r²SCAN+rVV10 predicts that ZrSe3(101) (P21/m) deposited on Cs2Se3(010) (Cmc21) has an ideal work of separation of 0.278 J/m2, a closest atomic contact across the interface of 3.46 Å and a dipole-induced potential shift at the interface of 1.79 eV. DFT-r2SCAN gives Ca2Mg(PO4)2·2H2O (P-1) an ω_max of 3286 1/cm, a highest zone-centre LO frequency of 3286 1/cm, a mean phonon frequency of 721 1/cm, a Debye temp. (from avg. phonon frequency) of 1383 K, a maximum phonon gap width Δω_max of 1187 1/cm and a zero-point energy of 134.1 meV atom⁻¹. DFT-r2SCAN gives the point defect Sn(Bi) in BiInMn2O6 (R3) (1 in every 4 substituted) a total magnetic moment per cell of 33 μ_B and a largest on-site spin moment of 4.031 μ_B. DFT-r2SCAN predicts that Ca2NBr (R-3m) (temperature: 300 K) has a phonon frequency below which 50% of the heat is carried of 83 1/cm and a phonon frequency below which 90% of the heat is carried of 222 1/cm. r²SCAN+rVV10 gives P2O3 (P21/c) a ρ_calc of 2.56 g cm⁻³ and a cohesive energy of 4.78 eV/atom. Experiment gives P4O6 (P21/m) a density of 2.135 g/cm³ (294 K, dilatometry) and a cohesive energy of 4393.7 kJ/mol, or 4.5538 eV per atom (enthalpy of atomisation at 298.15 K). r²SCAN+U gives 3R-CuFeO2 (remark: without scattering by spins) a κ_ph,a (300 K, r2SCAN+U BTE) of 16.97 W m-1 K-1, a lattice thermal conductivity along the b axis at 300 K (BTE, r2SCAN+U) of 16.97 W m-1 K-1, a c-axis lattice thermal conductivity at 300 K from the Boltzmann transport equation with r2SCAN+U of 32.63 W m-1 K-1, a largest principal value of the r2SCAN+U BTE lattice thermal conductivity tensor at 300 K of 32.63 W m-1 K-1 and an average κ_L at 300 K without isotope scattering (r2SCAN+U, phonon BTE) of 22.52 W m-1 K-1. In experiments on it, the thermal conductivity is 6 W/(m K) (304 K). DFT (LDA) gives ZrRhPdPt (Pmmm) a N(E) within ~0.2 eV of E_F of 0.721 states/eV per atom and a Fermi-surface average of v_F of 3.471 10⁵ m/s. DFT-r2SCAN gives Ca2(O2)F2 (C2/m) (at 300 K) a third-order force as a percentage of the second-order force for classical thermal displacements of 22, a Γ_4ph as a percentage of Γ_total for heat-carrying phonons of 10 and a coherence contribution to lattice thermal conductivity in percent of 4. r²SCAN+D3 predicts that monoclinic InNbO4 has a single-crystal elastic constant C33 of 297 GPa, a single-crystal elastic constant C44 of 70.0 GPa and a single-crystal elastic constant C66 of 63.2 GPa. r²SCAN+rVV10, without spin-orbit coupling, over all directions gives LuCuZn2Te4 (R3m) an electron effective mass m* of 0.48 mₑ. DFT-r2SCAN gives Y2GaAl (Fm-3m) an interband ε_2 at 0.5 eV of 1.9, an interband ε_2 at 0.75 eV of 8.2, an interband ε_2 at 1 eV of 18, an interband ε_2 at 1.25 eV of 37, an interband ε_2 at 1.5 eV of 40 and an interband ε_2 at 2 eV of 30. SOGGA predicts that Sc4AsS3 (I4/mmm) has a theoretical E_g of 0.0 eV.